Simulation summary

CoNiSe₄ (#10) / r²SCAN+rVV10 / g(E_F) 0.33 per eV per atom
Au₅AgPd₂ (#55) / r2SCAN meta-GGA / calculated energy gap 0.0 eV
MoSSe (Pmmn), sheet, 1 layer / HSE06+D3 / calculated energy gap 2.1 eV [measured: MoSSe (P3m1): band gap 1.96 eV (film, 1 layer, 13 K, scanning tunnelling spectroscopy)]
Sr₃Ge₂As₄ (#15) / r²SCAN+rVV10 / Ge 4s orbital occupancy per atom 1.3 / germanium 4s band centre (filled states only, valence band top at zero) -8.99 eV / Ge 4p orbital occupancy per atom 2.5 / As 4s orbital occupancy per atom 1.7 / arsenic 4s band centre (filled states only, valence band top at zero) -9.90 eV / As 4p orbital occupancy per atom 4.3
AuTi₂ (#139), (001) surface plane, 22.3 Å thick film / r²SCAN+rVV10 / electronic density of states near the Fermi level (within about 0.2 eV) 0.973 states/eV per atom
NdSBr (P21/c), (100) surface, ending in Br over Nd, from the bulk band edges / r²SCAN+rVV10 (remark: 4f levels left out) / surface IP 6.6 eV
Sn₂CaO₄ (#74), p-type conduction / HSE06 + spin-orbit coupling / Seebeck coefficient S at room temperature and doping concentration 1e+18 cm⁻³ 543 μV K⁻¹ / Seebeck coefficient S at room temperature and doping concentration 1e+19 cm⁻³ 346 μV K⁻¹ / Seebeck coefficient S at room temperature and doping concentration 1e+20 cm⁻³ 166 μV K⁻¹ / Seebeck coefficient S at room temperature and doping concentration 1e+21 cm⁻³ 54 μV K⁻¹
Zr₂La₂O₇ (#12), at a temperature of 600 K / r2SCAN meta-GGA / phonon frequency below which 50% of the heat is carried 47 1/cm / phonon frequency below which 90% of the heat is carried 253 1/cm